Computed values

Experiment gives BaTi5O11 (P21/c) a volume of 11.77 Å³/atom (diffraction). At the r2SCAN+D3 level, barium pentatitanate (P21/c) shows a volume of 12 Å³ per atom.
At the r2SCAN+U level, NiAl2O4 (Imma) shows a volume of 9 Å³ per atom.
At the r2SCAN+rVV10 level, Cs2NiAs2 (Cmcm) shows a volume of 31 Å³ per atom.
According to r²SCAN, HoPt2In (P63/mmc) has a volume of 20 Å³ per atom.